Calculated properties

- RbCuO2 [Cmcm]: r2SCAN+U+rVV10 computed band gap Eg 1.53 eV
- Li2Ba7Cd2P12O40 [No. 2]: RS-DDH computed band gap Eg 7.52 eV
- FeAuCl5 [No. 2]: r2SCAN+U+rVV10 computed band gap Eg 0.00 eV
- zircon-type LuPO4 [I41/amd], at 8 GPa: DD-RSH-CAM+SOC computed band gap Eg 10.57 eV [expt.: LuPO4 (I41/amd) at ambient pressure: optical gap 8.6 eV (host exciton creation energy)]
- Sn2PbSi [No. 12]: optB86b-vdW computed band gap Eg 0.00 eV
- Sn2P3O10 [No. 11]: HSE06 computed band gap Eg 0.00 eV
- TiAuAl [No. 194], +0.75% biaxial strain in the (10-10) plane: r²SCAN computed band gap Eg 0.00 eV
- CdZrN2 [I41/amd]: HSE06 computed band gap Eg 1.54 eV